Calculated properties

| compound | space group | case | theory | remark | volume [Å³ per atom] | experimental value |
|---|---|---|---|---|---|---|
| Cu2HgSiSTe3 | Cm | - | LDA | - | 24.6 | - |
| monoclinic NaAu(NO3)4 | P21/c | - | r²SCAN | - | 13.3 | - |
| tetragonal V3B2 | P4/mbm | - | r²SCAN | - | 9.8 | volume 10.02 Å³/atom (diffraction) |
| Ti2Pt2Ni2InAl | P-4m2 | - | r2SCAN+SOC | - | 14.6 | - |
| K2Na2OSe | P4mm | +0.8% biaxial strain in the (100) plane | vdW-DF-cx | - | 23.0 | - |
| Ge3Te4 | R-3m | - | rev-vdW-DF2 | - | 27.6 | - |
| rhombohedral trifluoramine | R3c | - | rev-vdW-DF2 | - | 15.6 | - |
| NiAs-type baria | - | - | rigid-ion Morse (force field) | - | 20.9 | - |
| orthorhombic Na3AlP2 | Ibam | - | LDA | - | 21.3 | volume 22.63 Å³/atom (diffraction) |
| triclinic CuPS3 | P-1 | - | PET-MAD-S 1.6 (machine-learned potential) | - | 22.4 | - |
| C40 niobium disilicide | P6222 | +3% biaxial strain in the (10-10) plane | r²SCAN | - | 15.3 | unstrained NbSi2 (P6222): volume 14.60 Å³/atom (diffraction) |
| triclinic CaAgW2O8 | P-1 | - | r²SCAN | - | 13.0 | - |
| rhombohedral graphite (carbon) | - | -0.8% biaxial strain in the (0001) plane | r2SCAN+rVV10 | - | 8.6 | unstrained C (R-3m): volume 8.74 Å³/atom (diffraction) |
| Cu3In2 | C2/m | - | PET-OMAD-S (machine-learned potential) | doubtful: it relaxed to a cell whose proportions differ from the given one's by over 8% | 16.2 | - |
| trigonal Ni2MnF6 | P-31m | - | r2SCAN+U | - | 11.7 | - |
| monoclinic ordered Hf0.5Zr0.5 | C2/m | - | r²SCAN | - | 22.9 | - |
| tetragonal MoPt6Cu | P4/mmm | - | r²SCAN | - | 14.8 | - |
| Sr2LaNpO6 | P21/c | - | r²SCAN | - | 16.2 | - |
| cubic Zr6In2N | Fm-3m | - | r²SCAN | - | 20.3 | - |
| tetragonal Ti2TaMo3 | P4mm | - | r²SCAN | - | 16.2 | - |
| tetragonal europium(III) vanadate | I41/amd | - | B3LYP | - | 14.2 | - |
| orthorhombic TaNi2Te2 | Pnma | - | r2SCAN+rVV10 | - | 19.8 | volume 19.68 Å³/atom (diffraction) |
| monoclinic RbBeGaBr4 | P21/m | - | r2SCAN+rVV10 | - | 29.2 | - |
| orthorhombic HfGa2 | Cmcm | - | TM | - | 17.4 | HfGa2 (I41/amd): volume 17.36 Å³/atom (diffraction) |
| cubic Ra2BiFeO6 | Fm-3m | - | r2SCAN+U | - | 14.7 | - |
| monoclinic KPt2In3 | C2/m | - | r²SCAN | - | 23.5 | - |
| monoclinic Ba2CuZnCr2F14 | C2/c | - | r2SCAN+U | - | 13.0 | - |
| rhombohedral Rh2PtTi2Al2 | R3m | 1 + 1 superlattice | HSE06 | - | 15.3 | - |
| (InxLa1−x)2O3 (x = 0.75) | Ia-3 | substitutionally disordered alloy | r²SCAN | - | 14.3 | - |
| triclinic VSiF7 | P-1 | - | r2SCAN+U+rVV10 | - | 14.0 | - |
| YCrMoN4 | Cm | - | r²SCAN | - | 14.1 | - |
| trigonal TaMoS3Te | P3m1 | - | HSE06+D3(BJ) | - | 18.8 | - |